{"formula": "tetragonal VMnRhGa", "sg": "I-4m2", "xc": "r²SCAN", "density ρ [g/cc]": 8.42, "cohesive energy of the solid [eV per atom]": 4.47, "DOS(E_F) [per eV per atom]": 0.66}
{"formula": "rock-salt CsF", "sg": "Fm-3m", "xc": "HSE06@PBE", "computed smallest direct gap [eV]": 7.698}
{"formula": "Cs2AsF5", "sg": "Cm", "xc": "GW (G₀W₀@r²SCAN)", "computed energy band gap [eV]": 7.96}
{"formula": "inverse perovskite Ba3PbO", "xc": "PBEsol", "longitudinal wave velocity of the polycrystalline aggregate [km/s]": 3.363, "transverse wave speed c_T in a polycrystalline solid [km/s]": 2.001, "θ_D from the mean sound velocity [K]": 208.4}
{"formula": "delafossite CuGaO2", "sg": "R-3m", "xc": "MACE-MPA-0 (machine-learned potential)", "mean atomic volume [Å³ per atom]": 11.5, "experimental value": "volume 11.32 Å³/atom (diffraction)"}
{"formula": "AlB2-type LuB2", "xc": "PBE+SOC", "mean atomic volume [Å³ per atom]": 11.2, "experimental value": "volume 11.26 Å³/atom (diffraction)"}
{"formula": "Nb4AlC3 MAX phase", "xc": "r²SCAN", "magnetization M [μB per atom]": 0.00}
{"formula": "Y2Rh3Si2", "sg": "C2/m", "xc": "r²SCAN", "density ρ [g/cc]": 7.31, "signed distance to the hull of all other phases (positive above) [meV/atom]": 137, "cohesive energy of the solid [eV per atom]": 5.82, "DOS(E_F) [per eV per atom]": 0.34}
{"formula": "orthorhombic CaRhIn", "sg": "Pnma", "xc": "r²SCAN", "lowest plasma frequency ω_p along any direction [eV]": 3.94, "maximum plasma frequency over all directions [eV]": 4.66, "root mean square Fermi velocity [10⁵ m/s]": 5.42, "electron mean free path–resistivity product λρ_0 [10⁻¹⁶ Ω m²]": 15.7, "minimum ρλ over the transport axes [10⁻¹⁶ Ω m²]": 12.8, "ρ × λ (worst-case axis) [10⁻¹⁶ Ω m²]": 18.2}
{"formula": "tetragonal Ba3Mo2O5N2", "sg": "I4/mmm", "xc": "r²SCAN", "computed energy band gap [eV]": 0.35}
{"formula": "orthorhombic IrAsSe", "sg": "Pmn2_1", "xc": "r²SCAN+rVV10", "magnetization M [μB per atom]": 0.00}
{"formula": "monoclinic ZnWO4", "sg": "C2/c", "case": "two-dimensional (2D) nanosheet, 3 layers", "xc": "rVV10", "cleaving energy [J/m^2]": 0.45}
{"formula": "MnFe2TcO6", "sg": "R3", "xc": "r²SCAN+U", "maximum atomic magnetic moment μ_max [Bohr magnetons]": 4.04, "saturation magnetization [T]": 0.22}
{"formula": "hexagonal TiMn6Ga2Ge4", "sg": "P6/mmm", "xc": "r²SCAN", "E_form [eV per atom]": -0.20}
{"formula": "rock-salt ZnO", "sg": "Fm-3m", "xc": "PBEsol", "computed smallest direct gap [eV]": 2.216, "experimental value": "ZnO (P63mc): band gap 3.2 eV (300 K)"}
{"formula": "orthorhombic BC2N", "sg": "Pmm2", "case": "+4.5% uniaxial strain along [010]", "xc": "PBE", "ε_s": 8.2}